DFT results

At the a learned potential, quasi-harmonic to first order, on a structure that the potential relaxed and DFT didn't level, tetragonal LaVO$_{4}$ in I4$_{1}$/amd, tetragonal shows an average linear thermal expansion coefficient at 300 K (machine-learning potential) of 2.4 ×10⁻⁶ K⁻¹, an average coefficient of linear thermal expansion between 300 and 1000 K from a machine-learned interatomic potential of 3.3 ×10⁻⁶ K⁻¹, a thermodynamic Grüneisen parameter at 300 K computed with a machine-learned interatomic potential of 0.41, a MLIP-predicted isochoric thermal pressure coefficient at 300 K of 0.85 MPa/K, an α$_{a}$(300 K) from a machine-learned interatomic potential of 0.5 ×10⁻⁶ K⁻¹ and a b-axis CTE at 300 K (ML potential) of 0.5 ×10⁻⁶ K⁻¹. Experimentally, LaVO4 (P21/c) has a linear thermal expansion coefficient of 9.74 10⁻⁶/K (303 to 1173 K, high-temperature powder XRD).
At the r²SCAN+rVV10, harmonic level, PrPdSb$_{2}$ in P4/nmm, tetragonal shows a single-axis r.m.s. atomic displacement √⟨u²⟩ of Sb at T = 298 K (r2SCAN with van der Waals correction) of 0.095 Å.
At the DFT-PBEsol level, BeCuS$_{2}$ in P$\bar{4}$m2, tetragonal shows a D$_{calc}$ of 3.681 g/cm³, a mean nearest-neighbour distance of 2.125 Å, a cell parameter a of 3.411 Å, a unit-cell edge length c of 5.299 Å and a ⟨d$_{NN}$⟩ (Cu site, 4-fold coordination) of 2.236 Å.
According to HSE06+D3, paraelectric Sn2P2Se6 in P21/c has a ΔH$_{f}$ of -0.30 eV atom⁻¹.
According to DFT-r2SCAN, FeNiSi$_{2}$ in P2$_{1}$, monoclinic has a largest atomic magnetic moment of 0.50 Bohr magnetons, a J$_{s}$ of 0.00 T, an unsigned degree of spin polarisation at E$_{F}$ of 0.0 % and a min(E$_{non}$-FM) − E$_{FM}$ of -1.7 meV per magnetic atom.
At the r²SCAN+U level, LiTiF$_{4}$ in I4$_{1}$/a, tetragonal shows an atomic volume of 9.9 Å³/atom.
At the DFT-r2SCAN level, ReMn in Pnma, orthorhombic (spin-paired calculation) shows a D$_{calc}$ of 15.82 g/cm³, a cohesive energy per atom of 5.10 eV atom⁻¹ and a D(E$_{F}$) of 1.033 per eV per atom.
According to r²SCAN+U, Ni$_{2}$F$_{7}$ in Imma, orthorhombic has a largest atomic magnetic moment of 1.27 Bohr magnetons, a J$_{s}$ of 0.11 T, an unsigned degree of spin polarisation at E$_{F}$ of 100 % and a min(E$_{non}$-FM) − E$_{FM}$ of 9 meV per magnetic atom.
At the r²SCAN+U level, SrCoO3 in P42/mnm shows a ΔH$_{f}$ of -1.89 eV atom⁻¹.
According to r²SCAN+rVV10, Zr$_{2}$SnS$_{6}$ in P$\bar{3}$1m, trigonal has a shear modulus G of 21 GPa and a tensile modulus of 52 GPa.
According to PET-MAD-S 1.6 (machine-learned potential), marcasite-type FeSe$_{2}$ (-1.2% (100) biaxial strain) has a mean phonon thermal conductivity κ$_{ph}$ at a temperature of 300 K of 29.22 W/mK and an average lattice thermal conductivity of the isotopically pure crystal at 300 K of 34.79 W/mK. Measurements on unstrained FeSe2 (Pnnm) find a thermal conductivity of 7.96 W/(m K) (polycrystal, 99.7% dense, 300 K, less the electrons' part, laser flash).
At the PET-OMat-S (machine-learned potential) level, Ba2InTaO6 in P4/mmm shows an atomic volume of 14.9 Å³/atom.
According to DFT-r2SCAN, Cs$_{2}$LiInF$_{6}$ in R$\bar{3}$m, rhombohedral has a ΔH$_{f}$ of -3.01 eV atom⁻¹.
According to DFT-r2SCAN, SrIr$_{2}$ in Fd$\bar{3}$m, cubic has an electronic DOS in a window of about ±0.2 eV centered on the Fermi energy of 0.954 states/eV per atom, an orientationally averaged unscreened plasma frequency of 3.443 eV and an orientationally averaged ρλ figure of merit of 13.29 10⁻¹⁶ Ω m².
According to DFT-HSE06, Te3O8 in C2 has a calculated E$_{g}$^dir of 3.39 eV.
According to DFT-r2SCAN, CsCl-type RhAl has an atomic volume of 13.2 Å³/atom.
At the PBE+D3(BJ) level, zinc-blende GaP in F$\bar{4}$3m, cubic (-3% (111) biaxial strain) shows a strain energy of 23.97 meV per atom and a mean in-plane normal stress in the tension-positive convention of -6.556 GPa.
At the r²SCANh level, La$_{2}$TiH$_{2}$O$_{4}$ in Fmm2, orthorhombic shows a calculated bandgap of 2.95 eV.
According to HSE06+D3, BiGaO$_{3}$ in Pc, monoclinic has a calculated E$_{g}$^dir of 4.13 eV, a calculated band gap including spin-orbit coupling of 3.29 eV, a D$_{calc}$ of 8.62 g/cm³ and a decomposition energy (negative if stable) of 21 meV per atom.
According to DFT-r2SCAN, BaSrNp2O6 in Cmmm has a largest atomic magnetic moment of 2.57 Bohr magnetons and a J$_{s}$ of 0.00 T.
At the DFT-HSE06 level, LiCdSb in F$\bar{4}$3m, cubic shows a calculated bandgap of 0.61 eV.
According to DFT (LDA), TlBiS2 in R-3m has an atomic volume of 25.1 Å³/atom. Measurements on it find a volume of 26.59 Å³/atom (295 K, diffraction).
According to PBE force theorem, Co$_{3}$VSe$_{4}$ in P$\bar{4}$3m, cubic (transition: Curie) has a paramagnetic Curie temperature θ$_{p}$ (force theorem) of -479 K.
At the r²SCAN+rVV10 level, LiVI$_{3}$ in R3c, rhombohedral shows a D$_{calc}$ of 4.97 g/cm³, a decomposition energy (negative if stable) of 60 meV per atom and a cohesive energy per atom of 3.18 eV atom⁻¹.
At the r²SCAN+rVV10 level, YAlC in Cmcm, orthorhombic shows a spin polarization of the current (negative for minority spin) of 0.0 %, an rms Fermi velocity of 7.03 10⁵ m/s, a lowest Drude plasma frequency in any crystal direction of 2.36 eV, a ρλ of 25.7 10⁻¹⁶ Ω m², a ρ$_{0λ}$ along the optimal transport axis of 17.4 10⁻¹⁶ Ω m² and a highest ρλ among the transport axes of 53.3 10⁻¹⁶ Ω m².
According to DFT-HSE06, LiBO$_{2}$ in Pnma, orthorhombic has a calculated bandgap of 7.36 eV. Experimentally, LiBO2 (P21/c) has an optical gap of 7.56 eV (vacuum-UV transmission cutoff).
At the DFT-r2SCAN level, Os$_{2}$CoGe in I4/mcm, tetragonal shows a D$_{calc}$ of 15.58 g/cm³, a decomposition energy (negative if stable) of 393 meV per atom, a cohesive energy per atom of 5.87 eV atom⁻¹ and a D(E$_{F}$) of 1.10 per eV per atom.
At the DFT-r2SCAN level, Mn$_{2}$Cu$_{2}$AsP in C222, orthorhombic shows a D$_{calc}$ of 6.12 g/cm³, a decomposition energy (negative if stable) of 50 meV per atom and a cohesive energy per atom of 3.70 eV atom⁻¹.
According to DFT-r2SCAN, Y2ScRuC4 in Immm has a D$_{calc}$ of 5.86 g/cm³, a cohesive energy per atom of 6.58 eV atom⁻¹ and a D(E$_{F}$) of 0.40 per eV per atom.
At the DFT-r2SCAN level, LiSrHfPd in P4/nmm shows an atomic volume of 24.4 Å³/atom.
According to DFT-r2SCAN, LiAlS2 in Pna21 has a D$_{calc}$ of 2.05 g/cm³, a decomposition energy (negative if stable) of -90 meV per atom and a cohesive energy per atom of 4.24 eV atom⁻¹.
At the DFT-r2SCAN level, ScCuC in F-43m shows a D$_{calc}$ of 5.40 g/cm³, a decomposition energy (negative if stable) of 187 meV per atom and a cohesive energy per atom of 5.40 eV atom⁻¹.